Q: What does HSEsol give for BaSm2CuO5 (space group Pnma) (remark: 4f moments left out)?
A: The local spin moment on Cu is 0.70 μB.

Q: What does r²SCAN give for Ag₄CuF₆ (space group P4/mnc)?
A: The density of states effective mass for electrons is 0.34 m_0, the effective density of states in the conduction band at room temperature is 5.1e+18 per cm³, the E(next same-spin CB) − E(lowest CB) is 0.45 eV, the separation between E_c↑ and E_c↓ is 0.19 eV, the m_h* (DOS) is 28 m_0 and the valence band effective density of states N_v at room temperature is 3.8e+21 per cm³.

Task: estimate the r2SCAN+rVV10 result for Rb₂SrMn₄P₄ (space group Amm2).
Answer: volumetric mass density 4.01 g/cc, decomposition energy (negative if stable) 31 meV per atom and cohesive energy E_c 3.66 eV per atom

Task: estimate the r2SCAN+U result for KTl₂CeCl₆ (space group P2₁/c).
Answer: magnetization M 0.1 μB/atom

Task: estimate the r²SCAN result for AlIrO4 (space group Cmmm).
Answer: antiferromagnetic ordering temperature 209 K, magnetic transition temperature (MFA) 353 K, paramagnetic Curie–Weiss temperature -519 K, spin wave (SW) bandwidth W_SW 136 meV, spin-wave velocity along the fastest direction 63 km/s and lowest magnon velocity 33 km/s

Task: estimate the PBEsol0+SOC result for thoreaulite (Ta₂SnO₆).
Answer: calculated band gap E_g 3.7 eV

Task: estimate the r²SCAN result for WFe₁₄Ge (space group Cmmm).
Answer: magnetization M 2.2 μB/atom

Task: estimate the r²SCAN result for the (100) surface of UFe8Al4 (space group I4/mmm) (ending in Al over Fe and, on the other side, ending in UFe2Al2 over Al).
Answer: mean E_surf 1.93 J m⁻² and average tensile surface stress (τ_11 + τ_22)/2 0.6 N/m

Q: What does r2SCAN + SOC give for electron transport in Ca₃VN₃ (space group Cmcm) (remark: The undoped crystal's own electrons and holes change the coefficient by 10 μV/K or more up to 10¹⁹ per cm³ at 900 K, and the second set's often at heavier doping and lower temperature too. Those values hang on the gap, and on giving electrons and holes the same relaxation time. r2SCAN usually makes a gap too narrow. HSE06 gives these bands a gap of 1.89 eV)?
A: The maximum PF/τ at room temperature with a Seebeck coefficient of at least 100 μV/K in magnitude is 8.2 ×10¹⁰ W/(m K² s).

Task: estimate the r²SCAN result for Ag4In2Ga5 (space group Immm).
Answer: plasma frequency ω_p 5.67 eV, Fermi velocity v_F (rms) 9.02 ×10⁵ m/s, interconnect figure of merit ρλ 14.7 ×10⁻¹⁶ Ω m², minimum plasma frequency 5.33 eV, maximum plasma frequency 5.86 eV and best-axis ρλ 14.1 ×10⁻¹⁶ Ω m²

Q: What does r²SCAN give for Na2PdIn2O6 (space group C2/m)?
A: The effective hole mass parallel to b is 2.2 m_0, the m_h* (7° from a) is 3.4 m_0 and the hole effective mass at 7° from the normal to the ab plane is 12 m_0.

Q: What does r2SCAN+rVV10 shifted to the HSE06 gap give for Sn₂GeI₆ (space group P3̄1m)?
A: The n_∞ is 2.67, the electronic part of the relative permittivity (ε_el) is 7.16, the RI at 589 nm is 2.98, the Δn (long-wavelength limit) is 0.093, the birefringence value (Δn) at λ = 589 nm is 0.149 and the optical absorption edge at 1 μm⁻¹ (direct transitions only) is 2.65 eV.

Task: estimate the r²SCAN result for Zr₂GaC (space group R3̄m).
Answer: plasma frequency ω_p 4.19 eV, Fermi velocity v_F (rms) 6.09 ×10⁵ m/s, interconnect figure of merit ρλ 17.3 ×10⁻¹⁶ Ω m², minimum plasma frequency 2.75 eV, maximum plasma frequency 4.74 eV and best-axis ρλ 13.6 ×10⁻¹⁶ Ω m²

Q: What does r2SCAN+rVV10 give for As₂Te₂S (space group P1̄) (T = 300 K)?
A: The lattice heat conductivity is 0.97 W/m-K, the monoisotopic lattice thermal conductivity is 0.97 W/m-K, the κ_lat (grain size 100 nm) is 0.75 W/m-K, the lattice component of thermal diffusivity is 0.73 mm²/s, the volumetric heat capacity at constant volume is 1.33 MJ/(m³ K) and the anharmonic linewidth/frequency (heat-capacity-weighted, %) is 2.0.

Task: estimate the SevenNet-0 (machine-learned potential) result for BaIrF₆ (space group R3̄m) (uniaxially strained by -1.5% along [112̄0]).
Answer: cell volume per atom 16 A^3/atom
Experimentally, unstrained BaIrF6 (R-3) has a volume of 14.38 Å³/atom (293 K, diffraction).

Q: What does r²SCAN give for Sc₂SnS (space group R3m)?
A: The minimum Sc–S interatomic distance is 2.53 Å and the minimum Sc–Sn interatomic distance is 3.05 Å.

Q: What does r²SCAN give for Cd₃SnS₃Te (space group Amm2)?
A: The formation enthalpy is -0.5 eV per atom.

Q: What does r²SCAN give for Pd₅B₂ (space group P3̄m1)?
A: The formation enthalpy is -0.1 eV per atom.
Measurements on Pd5B2 (Mn5C2 type, C2/c) find a formation enthalpy of -179.3 kJ/mol.

Task: estimate the MACE-MPA-0 (machine-learned potential) result for BaSrSb₂O₆ (space group Cm).
Answer: cell volume per atom 15 A^3/atom

Task: estimate the r2SCAN+rVV10 result for SnN₂Se₂ (space group C2/m).
Answer: first-neighbor distance r(N–N) 1.09 Å and minimum Sn–Se interatomic distance 2.71 Å

Q: What does dielectric-dependent PBE0 give for the 4H-SiC–amorphous B₀.₆Si₀.₄O₁.₀₃N₀.₄₄ interface (remark: a learned potential made the glass)?
A: The calculated band gap of the dielectric is 7.866 eV.

Task: estimate the r²SCAN result for the (010) surface of Rb₈AuMo₈Sb₇O₄₈ (space group C2) (remark: perhaps lowered by a distortion).
Answer: γ_surf 0.8 J m⁻²

Q: What does r2SCAN with HSE06 band edges give for a missing aluminum atom in Al₂MoO₆ (space group P4₂/mnm) (in the growth limit that most favours this defect)?
A: The defect formation energy at mid-gap is 3.60 eV.

Q: What does r2SCAN+U give for CoCrWO₆ (space group P4₂nm)?
A: The rms thermal displacement of Co atoms parallel to c at 298 K is 0.047 Å, the rms displacement of Co perpendicular to c at 298 K is 0.051 Å, the rms thermal displacement of Cr atoms parallel to c at 298 K is 0.049 Å, the rms displacement of Cr perpendicular to c at 298 K is 0.055 Å, the rms thermal displacement of W atoms parallel to c at 298 K is 0.046 Å and the rms displacement of W perpendicular to c at 298 K is 0.051 Å.